Computed values

compound & symmetry & case & method & remark & result & expt. \\
\hline
W2Ga5 & P4/mbm, tetragonal & - & r2SCAN meta-GGA & - & percent a-axis strain at 1% volumetric strain 0.37; percent change in lattice parameter c per 1% change in volume 0.25 & - \\
Hf6NbIn5 & Cmmm, orthorhombic & - & r2SCAN meta-GGA & - & EFG Vzz (Nb) -4.87 ×10²¹ V/m²; ηQ(Nb) 0.69; magnitude of e²qQ/h at the Nb site 37.7 MHz; highest NQR transition frequency for Nb 6.04 MHz & - \\
CaAg4P2 & Cmmm, orthorhombic & - & r2SCAN meta-GGA & - & C44 26.8 GPa; C55 36.4 GPa; C66 22.4 GPa & - \\
Al–N glass (50 at.% Al and 50 at.% N) & - & titanium at the aluminum position & HSE06 hybrid DFT & this method failed its lab check in oxides; a learned potential made the glass; the carrier often lies away from the defect & site-to-site spread (1σ) of the (0/-1) transition level above the valence band maximum 0.29 eV & - \\
Mn3Zn11 (100) & Cmmm, orthorhombic & - & r2SCAN meta-GGA & - & work function Φ 4.40 eV & - \\
LaGaO3 (lanthanum gallate) & I4/mcm, tetragonal & - & HSE06 hybrid DFT & - & computed direct band gap 5.05 eV; computed band gap with SOC 4.87 eV & LaGaO3 (Pnma): band gap 4.4 eV; LaGaO3 (orthorhombic perovskite, Pnma): band gap 4.4 eV \\
BaNi2In9 & P6/mmm, hexagonal & - & r2SCAN meta-GGA & - & worst-axis ρ0λ 21.9 ×10⁻¹⁶ Ω m² & - \\
Sr3MgFe2O9 & P3m1, trigonal & - & r2SCAN meta-GGA & - & formation enthalpy -2.37 eV/atom & - \\
HfZr4C4 & I4/m & neutral C vacancy, 36-atom cell & DFT (PBEsol) & - & electronic density of states near the Fermi level (within about 0.4 eV) 0.344 states/eV per atom & - \\
α-SrCN2 & Pnma & Na on Sr's site & r2SCAN with HSE06 band edges & further charges may be stable & charge-state transition level (−/0) referenced to the VBM 1.27 eV; charge-state transition level (−/0) under the CBM 3.57 eV & - \\
NaAlF4(010) [Cmcm]/BaSnO3(110) [Pm-3m] stack & - & - & r2SCAN+rVV10 & - & work per unit area to separate the interface into two free surfaces 0.501 J m-2; shortest interatomic distance across the interface 2.23 Å; interface dipole -1.75 eV & - \\
Li2YSbO & P4/mmm, tetragonal & - & HSE06 hybrid DFT & - & computed VBM–CBM gap 0.00 eV & - \\
Sr2Au4Sn3Bi & P-4m2, tetragonal & 119Sn Mössbauer effect & r2SCAN meta-GGA & - & site-averaged isomer shift δIS (CaSnO3 or SnO2 reference) 2.02 mm/s & - \\
Ga0.13Ge0.23Sb0.23Se0.41 glass & - & - & r2SCAN+rVV10 & a learned potential made the glass & harmonic lattice specific heat CV at 500 K 0.285 J/(g K); harmonic lattice specific heat CV at 600 K 0.286 J/(g K) & - \\
bismuth platinate pyrochlore (110) & - & BiPtO3 termination above 2 O, from the bulk band edges & HSE06 hybrid DFT & - & surface ionization potential 5.64 eV & - \\
RbLi4Ag3Cl12 & Im-3, cubic & - & HSE06 hybrid DFT & - & computed band gap in one spin channel 2.28 eV & - \\
NpCl2F5 & P-1 & - & r2SCAN+rVV10 & - & average Bader volume per Np atom 15.3 Å3; average Bader volume per Cl atom 27.4 Å3; average Bader volume per F atom 15.9 Å3 & - \\
interstitial Cl at the AlAs/GaAs(001) interface & - & incorporated dose: 1.56x10^14 at/cm2 & HSE06 hybrid DFT & - & energy of an interstitial in GaAs away from the interface, relative to the main interface site 0.40 eV; energy difference, interfacial interstitial minus principal interface site 0.00 eV & - \\
ScCrO4 & I41/amd, tetragonal & spin-restricted & OFR2 & - & electronic density of states near the Fermi level (within about 0.4 eV) 0.766 states/eV per atom & - \\
Ga2AlAsTe3 & Cm, monoclinic & - & optB86b-vdW & doubtful: it includes the strain energy of another functional's geometry & formation enthalpy -0.32 eV/atom & - \\
glassy W0.68Al0.14Zr0.06B0.12 & - & - & r2SCAN meta-GGA & a learned potential made the glass & mass density 14.7 g/cc & - \\
Ag2CuAlSe4 & I-4, tetragonal & +3.6% strain applied along the [001] axis & r2SCAN meta-GGA & - & a-axis lattice constant 5.740 Å; unit-cell edge length c 11.58 Å; ρ 5.415 g/cc; mean nearest-neighbor separation 2.443 Å; d_min(Ag–first shell) 2.596 Å; first-shell Ag bond distance (max.) 2.605 Å & - \\
3C-silicon carbide & F-43m, cubic & antisite carbon on the silicon sublattice next to antisite carbon on the silicon sublattice & HSE06 hybrid DFT & - & pair binding energy (energy released on pairing) for C_Si^× + C_Si^× + 2 h⁺ -> (C_Si-C_Si)^•• 0.41 eV; pair binding energy (energy released on pairing) for C_Si^× + C_Si^× + h⁺ -> (C_Si-C_Si)^• 0.19 eV; pair binding energy (energy released on pairing) for C_Si^× + C_Si^× -> (C_Si-C_Si)^× -0.06 eV & - \\
BaZn2GaGe & I-4m2, tetragonal & - & DFT (PBEsol) & - & elastic modulus C33 86.63 GPa; elastic modulus C44 35.27 GPa; ħω_p (directional average) 5.294 eV; in-plane Drude plasma frequency 5.941 eV; Drude ħω_p (c-axis component) 3.670 eV; ρ × λ (directional average) 13.57 10⁻¹⁶ Ω m² & - \\